First-principles data

compound	symmetry	case	method	result	experiment
Na4Mn4PAs3	Pmm2	spins alternating (100) planes	optB88-vdW	maximum site-projected spin moment 3.218 μB	-
cobalt(II) bromide (CoBr2)	-	nanosheet, two layers, parallel, Br over a deeper Br	rev-vdW-DF2	maximum site-projected spin moment 2.423 μB	-
orthorhombic BiCoO2S	Pmm2	-	SCAN	maximum site-projected spin moment 2.363 μB	-
rhombohedral manganese sulfide (MnS)	R-3m	-	DFT (LDA)	maximum site-projected spin moment 3.944 μB; Voigt–Reuss–Hill shear modulus 52.64 GPa; E_Hill 133.0 GPa; c11 166.3 GPa; c12 50.26 GPa; c13 65.37 GPa	MnS (Fm-3m): ordered moment 4.54 μB (for Mn, at 4.2 K, by neutron diffraction)
tetragonal MgCuO2	P-4m2	-	HSEsol	maximum site-projected spin moment 0.705 μB	-
La2FeAlO6	Fm-3m	-	LAK	maximum site-projected spin moment 4.139 μB	-
tetragonal NaTmO2	I41/amd	-	DFT-r2SCAN	maximum site-projected spin moment 1.893 μB	-
hexagonal Ba3Fe2WO9	P63mc	-	PBE+U	maximum site-projected spin moment 4.220 μB	-
orthorhombic CrCo2BSi	Cmcm	-	DFT-PBE	maximum site-projected spin moment 1.170 μB	-
orthorhombic HfNbTi2O8	Cmm2	-	DFT-HSE06	maximum site-projected spin moment 0.289 μB	-
Lu4La2Mn23	Imm2	-	DFT-PBE	maximum site-projected spin moment 2.770 μB	-
MnBi2Te4	-	nanosheet, two layers, parallel, Te over Bi	r2SCAN+rVV10	maximum site-projected spin moment 4.332 μB	-
rhombohedral nickel oxide (NiO)	R-3m	under -3% of biaxial strain in the (0001) plane	revPBE	maximum site-projected spin moment 1.337 μB	unstrained NiO (rhombohedral, R-3m): ordered moment 2 μB (for Ni, neutron diffraction)
NiWO4	P2/c	(001) surface, 9.8 Å film	DFT-r2SCAN	maximum site-projected spin moment 1.657 μB	-
h-BN-type magnesium oxide	-	neutral magnesium vacancy, 32-atom cell	DFT-PBE	maximum site-projected spin moment 0.287 μB	-
MnFeS2O8	Amm2	2 + 2 superlattice	DFT-PBE	maximum site-projected spin moment 4.131 μB	-